* tetragonal Ti$_{2}$Ba$_{2}$CsF$_{11}$ (I-4m2, no. 119): r2SCAN+U volume per atom 17.9 Å³/atom
* monoclinic NbTaGe$_{2}$As$_{6}$ (P2/m, no. 10): r2SCAN+rVV10 volume per atom 20.3 Å³/atom
* cubic HfCa$_{6}$Se$_{8}$ (Fm-3m, no. 225): DFT (r2SCAN) volume per atom 27.2 Å³/atom
* trigonal SnNpKCl$_{6}$ (P-31c, no. 163): r2SCAN+U volume per atom 33.8 Å³/atom
* Li<sub>2</sub>Mg<sub>2</sub>NiMnMo<sub>2</sub>O<sub>8</sub> (C222, No. 21): r2SCAN+U volume per atom 9.8 Å³/atom
* triclinic C$_{7}$H$_{11}$NO$_{5}$ (P-1, no. 2): HSE06+D3(BJ) volume per atom 8.8 Å³/atom [measured: volume = 9.05 Å³/atom (295 K, diffraction)]
* K2TaNbO6 (R3m): DFT (r2SCAN) volume per atom 12.8 Å³/atom
* tetragonal HgCu$_{2}$O$_{4}$ (I4$_{1}$/a, no. 88): r2SCAN+U volume per atom 11.1 Å³/atom